First-principles data

orthorhombic Cu5Ga6 intermetallic in Immm was studied in r²SCAN, where its interband ε2 (3 eV) equals 7.9 and its interband ε2 (5 eV) equals 7.2. Within r2SCAN+rVV10, a S_Cl center in orthorhombic Cl1 H2 Li1 O1 in Pmma (substituted fraction x = 1/8) is found to have a substitution energy of 3.23 eV. Within rVV10, the (110) surface of KAuC2 in P4/mmm (14.9 Å film) is found to have a surface ionization energy of 5.03 eV. Within r²SCAN, triclinic Rh2PdAl8 intermetallic in P-1 is found to have a states at the Fermi level of 0.31 per eV per atom. Within r2SCAN+U+rVV10, BaMnBr6 in C2/c is found to have a nearest neighbours (Mn–Br) of 2.47 Å and a nearest neighbours (Ba–Br) of 3.29 Å. rhombohedral Ca3Ni8Cu intermetallic in R-3m was studied in r²SCAN, where its bulk modulus equals 110 GPa. TiPtAg in P4/nmm was studied in HSE, where its energy of formation equals -0.60 eV/atom. Within r²SCAN, orthorhombic Hf6Zn5In intermetallic in Immm is found to have a mean Bader basin volume (Hf) of 17.0 Å³, a mean Bader basin volume (Zn) of 18.9 Å³ and a mean Bader basin volume (In) of 23.6 Å³. Within r2SCAN+rVV10, Rb4Y3ScTe8 in R-3m is found to have a mean Bader basin volume (Rb) of 29.5 Å³, a mean Bader basin volume (Y) of 16.6 Å³, a mean Bader basin volume (Sc) of 12.4 Å³ and a mean Bader basin volume (Te) of 49.5 Å³. A V_In^{×} center in rhombohedral indium lead manganese chloride (In2PbMnCl6) in R-3 (30-atom simulation cell) was studied in GGA-PBEsol, where its net spin moment of the cell equals 13.98 μB and its largest spin moment on one atom equals 4.235 μB. monoclinic Ba3Sr4Ag2 intermetallic in C2/m was studied in r²SCAN, where its states at the Fermi level per eV per atom of its element (Ba 5d) equals 0.88, its states at the Fermi level per eV per atom of its element (Sr 4d) equals 0.53 and its states at the Fermi level per eV per atom of its element (Ag 4d) equals 0.020. tetragonal calcium bismuth oxide (Ca4Bi2O) in I4/mmm was studied in HSE06+SOC, where its undoped Seebeck coefficient (900 K) equals 28 μV/K. tetragonal strontium zirconium palladium antimonide (Sr2ZrPd3Sb4) in P-4m2 was studied in r²SCAN, where its bulk modulus equals 79 GPa. Within r2SCAN+rVV10, rhombohedral Ac1 Br1 F1 I1 in R3m is found to have an energy above hull of 10 meV/atom, a cohesive energy of 4.88 eV/atom, a density of 6.03 g/cm³ and a formation energy with spin-orbit coupling of -2.953 eV/atom. Fm-3m Al(110) on P-4m2 AlInAs2(112) [zincblende (110)] was studied in r2SCAN+rVV10 (remark: this method failed a lab check: work of separation), where its work of separation equals 0.946 J/m². Within r²SCAN, triclinic As1 Bi1 Cu1 O5 in P-1 is found to have an elastic constant (C11) of 115 GPa, an elastic constant (C12) of 31.5 GPa, an elastic constant (C13) of 20.2 GPa, an elastic constant (C22) of 118 GPa, an elastic constant (C23) of 32.8 GPa and an elastic constant (C33) of 76.4 GPa. Within r²SCAN, Ti2Pt3S5Se5 in P3m1 is found to have a density of states within about 0.4 eV of the Fermi level of 0.230 states/eV per atom. LiInSe2 in Pna21 was studied in r2SCAN and r2SCAN+rVV10, where its highest polar longitudinal frequency equals 369 cm-1. In experiments on CuZr2Sb3 (P-4m2), the volume is 22.51 Å³/atom (diffraction). Within r2SCAN+rVV10, tetragonal copper zirconium antimonide (CuZr2Sb3) in P-4m2 is found to have a volume of 22.0 Å³/atom. Within PBEsol+DMFT, monoclinic Fe4PtNi5 intermetallic in C2/m is found to have a computed band gap of 0.00 eV. The (100) facet of orthorhombic lithium zinc titanium oxide (LiZn5Ti12O30) in Amm2 was studied in r²SCAN, where its surface energy equals 0.81 J/m2. Within r2SCAN+U, monoclinic silver nickel fluoride (Ag2Ni3F8) in C2/m (remark: without LO-TO splitting) is found to have a top optical phonon of 454 cm-1. monoclinic Cr3 Mg1 O13 P3 in P21/m was studied in r2SCAN+U, where its energy above hull equals 66 meV/atom and its density equals 3.49 g/cm³. orthorhombic Mg2MnGa3 intermetallic in Cmcm was studied in r²SCAN, where its density equals 5.11 g/cm³, its energy above competing phases equals -10 meV/atom, its cohesive energy equals 2.73 eV/atom and its states at Fermi level equals 0.32 per eV per atom.